Calculated properties

Crystal  Symmetry  Theory  Result  measured
AlB2-type niobium diboride (NbB2)  P6/mmm, #191  PET-OMAD-S (machine-learned potential)  lowest ω_opt(Γ) (< 0 if imaginary) 402.6 cm^-1; directionally averaged linear coefficient of thermal expansion (CTE) at 300 K 8.317 ppm/K; α_⊥c(300 K) -4.090 ppm/K; linear thermal expansion coefficient parallel to the c axis at 300 K 33.13 ppm/K; heat-capacity-weighted average of the mode Grüneisen parameters at 300 K 2.062; constant-pressure heat capacity (Cp) at 300 K 50.70 J/(mol K)  linear thermal expansion coefficient 8 10⁻⁶/K, linear thermal expansion coefficient 5.51 10⁻⁶/K (polycrystal, in the basal plane, 298 to 1023 K, high-temperature X-ray diffraction), linear thermal expansion coefficient 9.21 10⁻⁶/K (polycrystal, along c, 298 to 1023 K, high-temperature X-ray diffraction), heat capacity 48 J/(mol K) (hexagonal)
wurtzite cadmium sulphide (CdS)  -  PBEsol  lowest ω_opt(Γ) (< 0 if imaginary) 44.15 cm^-1; directionally averaged linear coefficient of thermal expansion (CTE) at 300 K 3.583 ppm/K; heat-capacity-weighted average of the mode Grüneisen parameters at 300 K 0.426; constant-pressure heat capacity (Cp) at 300 K 46.36 J/(mol K); S_298.15 72.84 J/(mol K)  linear thermal expansion coefficient 4 10⁻⁶/K (hexagonal, 300 K), Grüneisen parameter 0.61 (298 K), heat capacity 47.3 J/(mol K) (298.15 K, evaluated compilation), standard entropy 69 J/(mol K) (298 K)
rutile stannic oxide (SnO2)  P4₂/mnm, #136  PBEsol  lowest ω_opt(Γ) (< 0 if imaginary) 103.2 cm^-1; directionally averaged linear coefficient of thermal expansion (CTE) at 300 K 3.449 ppm/K; α_⊥c(300 K) 3.158 ppm/K; linear thermal expansion coefficient parallel to the c axis at 300 K 4.031 ppm/K; heat-capacity-weighted average of the mode Grüneisen parameters at 300 K 0.753; constant-pressure heat capacity (Cp) at 300 K 56.61 J/(mol K)  linear thermal expansion coefficient 4 10⁻⁶/K (tetragonal), linear thermal expansion coefficient 4 10⁻⁶/K (rutile, in the basal plane), linear thermal expansion coefficient 3.7 10⁻⁶/K (rutile, along c), Grüneisen parameter 0.88, heat capacity 52.59 J/(mol K) (cassiterite, 298 K)
SnPd₂Li  Fm3̄m, #225  PET-OMAD-S (machine-learned potential)  lowest ω_opt(Γ) (< 0 if imaginary) 117.9 cm^-1; directionally averaged linear coefficient of thermal expansion (CTE) at 300 K 15.64 ppm/K; heat-capacity-weighted average of the mode Grüneisen parameters at 300 K 2.166; constant-pressure heat capacity (Cp) at 300 K 95.16 J/(mol K); S_298.15 140.96 J/(mol K)  -
HgCdS₂  P4̄m2, #115  PET-OMAD-S (machine-learned potential)  lowest ω_opt(Γ) (< 0 if imaginary) 33.22 cm^-1; directionally averaged linear coefficient of thermal expansion (CTE) at 300 K 2.993 ppm/K; heat-capacity-weighted average of the mode Grüneisen parameters at 300 K 0.344; constant-pressure heat capacity (Cp) at 300 K 93.48 J/(mol K); S_298.15 162.16 J/(mol K)  -
AuBaAs  P6₃/mmc, #194  PBEsol  lowest ω_opt(Γ) (< 0 if imaginary) 51.84 cm^-1; directionally averaged linear coefficient of thermal expansion (CTE) at 300 K 14.59 ppm/K; α_⊥c(300 K) 12.71 ppm/K; linear thermal expansion coefficient parallel to the c axis at 300 K 18.34 ppm/K; heat-capacity-weighted average of the mode Grüneisen parameters at 300 K 1.631; constant-pressure heat capacity (Cp) at 300 K 74.76 J/(mol K)  -
hexagonal Laves phase Os₂Zr  -  PET-OMAD-S (machine-learned potential)  lowest ω_opt(Γ) (< 0 if imaginary) 55.42 cm^-1; directionally averaged linear coefficient of thermal expansion (CTE) at 300 K 6.083 ppm/K; heat-capacity-weighted average of the mode Grüneisen parameters at 300 K 1.982; constant-pressure heat capacity (Cp) at 300 K 72.66 J/(mol K); S_298.15 112.20 J/(mol K)  -
K₂PtBr₄ (potassium tetrabromoplatinate)  P4/mmm, #123  PBEsol  lowest ω_opt(Γ) (< 0 if imaginary) 47.73 cm^-1; directionally averaged linear coefficient of thermal expansion (CTE) at 300 K 46.70 ppm/K; α_⊥c(300 K) 31.15 ppm/K; linear thermal expansion coefficient parallel to the c axis at 300 K 77.82 ppm/K; heat-capacity-weighted average of the mode Grüneisen parameters at 300 K 1.403; constant-pressure heat capacity (Cp) at 300 K 179.76 J/(mol K)  -
cubic perovskite cesium cadmium fluoride (CsCdF3)  Pm3̄m, #221  PBEsol  lowest ω_opt(Γ) (< 0 if imaginary) 77.25 cm^-1; directionally averaged linear coefficient of thermal expansion (CTE) at 300 K 13.62 ppm/K; heat-capacity-weighted average of the mode Grüneisen parameters at 300 K 1.200; constant-pressure heat capacity (Cp) at 300 K 117.70 J/(mol K); S_298.15 183.00 J/(mol K)  -
BAlP2  P-4m2  PBEsol  lowest ω_opt(Γ) (< 0 if imaginary) 178.6 cm^-1; directionally averaged linear coefficient of thermal expansion (CTE) at 300 K 3.347 ppm/K; α_⊥c(300 K) 3.366 ppm/K; linear thermal expansion coefficient parallel to the c axis at 300 K 3.308 ppm/K; heat-capacity-weighted average of the mode Grüneisen parameters at 300 K 0.586; constant-pressure heat capacity (Cp) at 300 K 74.40 J/(mol K)  -
In₄P₃Sb  P4̄3m, #215  PBEsol  lowest ω_opt(Γ) (< 0 if imaginary) 52.14 cm^-1; directionally averaged linear coefficient of thermal expansion (CTE) at 300 K 4.833 ppm/K; heat-capacity-weighted average of the mode Grüneisen parameters at 300 K 0.611; constant-pressure heat capacity (Cp) at 300 K 185.44 J/(mol K); S_298.15 284.48 J/(mol K)  -
GeSiC₂  P4̄m2, #115  PBEsol  lowest ω_opt(Γ) (< 0 if imaginary) 282.2 cm^-1; directionally averaged linear coefficient of thermal expansion (CTE) at 300 K 2.844 ppm/K; α_⊥c(300 K) 2.794 ppm/K; linear thermal expansion coefficient parallel to the c axis at 300 K 2.945 ppm/K; heat-capacity-weighted average of the mode Grüneisen parameters at 300 K 0.769; constant-pressure heat capacity (Cp) at 300 K 60.48 J/(mol K)  -
AlIn₂Sb₃  P3m1, #156  PBEsol  lowest ω_opt(Γ) (< 0 if imaginary) 32.35 cm^-1; directionally averaged linear coefficient of thermal expansion (CTE) at 300 K 4.204 ppm/K; heat-capacity-weighted average of the mode Grüneisen parameters at 300 K 0.483; constant-pressure heat capacity (Cp) at 300 K 142.86 J/(mol K); S_298.15 245.10 J/(mol K)  -
AlIn₃Sb₄  P4̄m2, #115  PET-OMAD-S (machine-learned potential)  lowest ω_opt(Γ) (< 0 if imaginary) 39.51 cm^-1; directionally averaged linear coefficient of thermal expansion (CTE) at 300 K 4.321 ppm/K; heat-capacity-weighted average of the mode Grüneisen parameters at 300 K 0.475; constant-pressure heat capacity (Cp) at 300 K 191.28 J/(mol K); S_298.15 332.00 J/(mol K)  -
K4ZnP2  R-3m  PET-OMAD-S (machine-learned potential)  lowest ω_opt(Γ) (< 0 if imaginary) 49.73 cm^-1; directionally averaged linear coefficient of thermal expansion (CTE) at 300 K 28.08 ppm/K; α_⊥c(300 K) 34.61 ppm/K; linear thermal expansion coefficient parallel to the c axis at 300 K 15.01 ppm/K; heat-capacity-weighted average of the mode Grüneisen parameters at 300 K 1.238; constant-pressure heat capacity (Cp) at 300 K 172.34 J/(mol K)  -
3R-copper indium oxide (CuInO2)  -  PBEsol  lowest ω_opt(Γ) (< 0 if imaginary) 125.0 cm^-1; directionally averaged linear coefficient of thermal expansion (CTE) at 300 K 4.394 ppm/K; α_⊥c(300 K) 5.342 ppm/K; linear thermal expansion coefficient parallel to the c axis at 300 K 2.497 ppm/K; heat-capacity-weighted average of the mode Grüneisen parameters at 300 K 0.678; constant-pressure heat capacity (Cp) at 300 K 80.92 J/(mol K)  -
fluorite-type LuH2  Fm-3m  PBEsol  lowest ω_opt(Γ) (< 0 if imaginary) 1000 cm^-1; directionally averaged linear coefficient of thermal expansion (CTE) at 300 K 5.862 ppm/K; heat-capacity-weighted average of the mode Grüneisen parameters at 300 K 0.993; constant-pressure heat capacity (Cp) at 300 K 32.28 J/(mol K); S_298.15 44.28 J/(mol K)  -
InGa3P4  P-4m2  PBEsol  lowest ω_opt(Γ) (< 0 if imaginary) 66.16 cm^-1; directionally averaged linear coefficient of thermal expansion (CTE) at 300 K 4.956 ppm/K; heat-capacity-weighted average of the mode Grüneisen parameters at 300 K 0.691; constant-pressure heat capacity (Cp) at 300 K 176.96 J/(mol K); S_298.15 222.72 J/(mol K)  -
PdAsSe  P2₁3, #198  PET-OMAD-S (machine-learned potential)  lowest ω_opt(Γ) (< 0 if imaginary) 74.83 cm^-1; directionally averaged linear coefficient of thermal expansion (CTE) at 300 K 8.717 ppm/K; heat-capacity-weighted average of the mode Grüneisen parameters at 300 K 1.284; constant-pressure heat capacity (Cp) at 300 K 71.82 J/(mol K); S_298.15 104.19 J/(mol K)  -
Ni₂LuSi₂  I4/mmm, #139  PBEsol  lowest ω_opt(Γ) (< 0 if imaginary) 139.4 cm^-1; directionally averaged linear coefficient of thermal expansion (CTE) at 300 K 9.851 ppm/K; heat-capacity-weighted average of the mode Grüneisen parameters at 300 K 1.705; constant-pressure heat capacity (Cp) at 300 K 114.15 J/(mol K); S_298.15 139.85 J/(mol K)  -
Al₃Rh  Pm3̄m, #221  PET-OMAD-S (machine-learned potential)  lowest ω_opt(Γ) (< 0 if imaginary) 130.1 cm^-1; directionally averaged linear coefficient of thermal expansion (CTE) at 300 K 14.44 ppm/K; heat-capacity-weighted average of the mode Grüneisen parameters at 300 K 2.257; constant-pressure heat capacity (Cp) at 300 K 92.32 J/(mol K); S_298.15 113.52 J/(mol K)  -
AlGaSb₂  P4̄m2, #115  PBEsol  lowest ω_opt(Γ) (< 0 if imaginary) 57.02 cm^-1; directionally averaged linear coefficient of thermal expansion (CTE) at 300 K 5.096 ppm/K; heat-capacity-weighted average of the mode Grüneisen parameters at 300 K 0.604; constant-pressure heat capacity (Cp) at 300 K 93.40 J/(mol K); S_298.15 144.36 J/(mol K)  -
α-bismuth (Bi)  -  PBEsol  lowest ω_opt(Γ) (< 0 if imaginary) 65.84 cm^-1; directionally averaged linear coefficient of thermal expansion (CTE) at 300 K 9.671 ppm/K; heat-capacity-weighted average of the mode Grüneisen parameters at 300 K 0.902; constant-pressure heat capacity (Cp) at 300 K 25.03 J/(mol K); S_298.15 55.72 J/(mol K)  linear thermal expansion coefficient 13.4 10⁻⁶/K (hexagonal, 273 to 373 K), Grüneisen parameter 1.14 (298 K, from measured expansion, compressibility, heat capacity), heat capacity 25.5 J/(mol K) (near room temperature), standard entropy 13.55 cal/(mol K) (298 K)
D022 titanium trialuminide (TiAl3)  -  PBEsol  lowest ω_opt(Γ) (< 0 if imaginary) 202.6 cm^-1; directionally averaged linear coefficient of thermal expansion (CTE) at 300 K 10.54 ppm/K; α_⊥c(300 K) 10.59 ppm/K; linear thermal expansion coefficient parallel to the c axis at 300 K 10.46 ppm/K; heat-capacity-weighted average of the mode Grüneisen parameters at 300 K 1.493; constant-pressure heat capacity (Cp) at 300 K 89.92 J/(mol K)  linear thermal expansion coefficient 13.5 10⁻⁶/K, heat capacity 98.38 J/(mol K) (298 K)